B3N6NaSr4 (space group Im-3m)
functional: r²SCAN
cell volume per atom: 15.3 Å3/atom
experiment: volume 15.48 Å³/atom (diffraction)

Y2Mo4O15 (space group P21/c), holes
functional: r2SCAN + SOC
remark: The holes are so heavy that they may hop rather than move in bands, which the calculation assumes
maximum PF/τ at 300 K: 4.4 ×10¹⁰ W/(m K² s)

Mn2GeS4 (space group Pnma)
functional: r²SCAN
electron effective mass: 1.50 m₀

Al2As7In5 (space group R3m), lattice parameters set to In5Al2P7 values
functional: HLE16
computed bandgap: 1.09 eV